Calculations on zinc-blende boron monoarsenide (+3.6% [111] uniaxial strain) with PBEsol yield a lowest optical phonon at the zone centre (negative if imaginary) of 645.6 cm⁻¹, a mean lattice thermal conductivity at 300 K of 1050 W/(m K), a lattice thermal conductivity across the c axis at 300 K of 1074 W/(m K), a lattice thermal conductivity along the c axis at 300 K of 999.8 W/(m K) and a mean lattice thermal conductivity at 300 K with a single isotope of each element of 1199 W/(m K). Experimentally, unstrained BAs (F-43m) has a thermal conductivity of 1500 W/(m K) (295 K, nanosecond TDTR). Experimentally, unstrained BAs (cubic, F-43m) has a thermal conductivity of 1300 W/(m K). Experimentally, unstrained BAs (zincblende, F-43m) has a thermal conductivity of 11.4 W/(cm K).

With Stillinger-Weber (force field), we obtain for zinc monoselenide (ZnSe) (biaxially strained by +1% in the (111) plane) a lowest optical phonon at the zone centre (negative if imaginary) of 333.3 cm⁻¹.